Calculated properties

[rev-vdW-DF2] SiS [Imma]: average volume per atom = 23.8 A^3/atom
[r2SCAN+rVV10] Sr4Ti3O10 [I4/mmm]: average volume per atom = 12.5 A^3/atom
[HISS] ordered Zn₀.₅Hg₀.₅Te [Pmn2₁], at 1 GPa: average volume per atom = 30.8 A^3/atom
[r²SCAN] Ca₅GeP₂ [P2₁/c]: average volume per atom = 27.4 A^3/atom
[LDA] Bi₂Te [P3̄m1]: average volume per atom = 33.0 A^3/atom
[PBEsol] SnZn₂AuNa [I4mm]: average volume per atom = 20.2 A^3/atom
[r²SCAN] Nb₂Ti₃ [I4/mmm]: average volume per atom = 17.8 A^3/atom
[r2SCAN+U] Fe₄NiCuO₈ [C2/m]: average volume per atom = 10.5 A^3/atom
[r²SCAN] AlCu₂Ac [R3̄m]: average volume per atom = 21.2 A^3/atom
[r2SCAN+U] K2NpF6 [Immm]: average volume per atom = 16.9 A^3/atom
[HSE06] Zr2GeC MAX phase [P63/mmc]: average volume per atom = 16.4 A^3/atom
[PBEsol] Al₂ZnW [Pmm2]: average volume per atom = 14.9 A^3/atom
[SevenNet-l3i5 (machine-learned potential)] SrO₂ [Cmcm]: average volume per atom = 17.6 A^3/atom [lab value: SrO2 (I4/mmm): volume = 13.76 Å³/atom (diffraction)]
[r²SCAN] MgAg₂SiS₄ [I4̄]: average volume per atom = 21.7 A^3/atom
[PET-OMat-S (machine-learned potential)] Cu₂AgCo₂ [I4mm]: average volume per atom = 12.7 A^3/atom
[r²SCAN] Cu₂TeSeS₂ [Cmc2₁]: average volume per atom = 22.1 A^3/atom
[HSE06] MgYAu2Zn2 [P-3m1]: average volume per atom = 19.2 A^3/atom
[r2SCAN+rVV10] Cd₂HgSeS₂ [I4̄m2]: average volume per atom = 26.3 A^3/atom
[PET-MAD-S 1.6 (machine-learned potential)] ordered Ga₀.₂₅Al₀.₇₅N [P4̄3m], +0.75% biaxial strain in the (001) plane: average volume per atom = 10.8 A^3/atom
[r²SCAN] Zn₅Cu₅Ba₂ [Pmmm]: average volume per atom = 18.2 A^3/atom
[r2SCAN+rVV10] BaAs₂S₄ [P2₁/c]: average volume per atom = 24.8 A^3/atom
[r²SCAN] Al₃CuO₅ [P3̄m1]: average volume per atom = 9.5 A^3/atom
[rVV10] Hg₃As₂I₂ [C2/m]: average volume per atom = 32.7 A^3/atom
[r²SCAN] TiP-type HfAs [P63/mmc], +3% biaxial strain in the (0001) plane: average volume per atom = 20.3 A^3/atom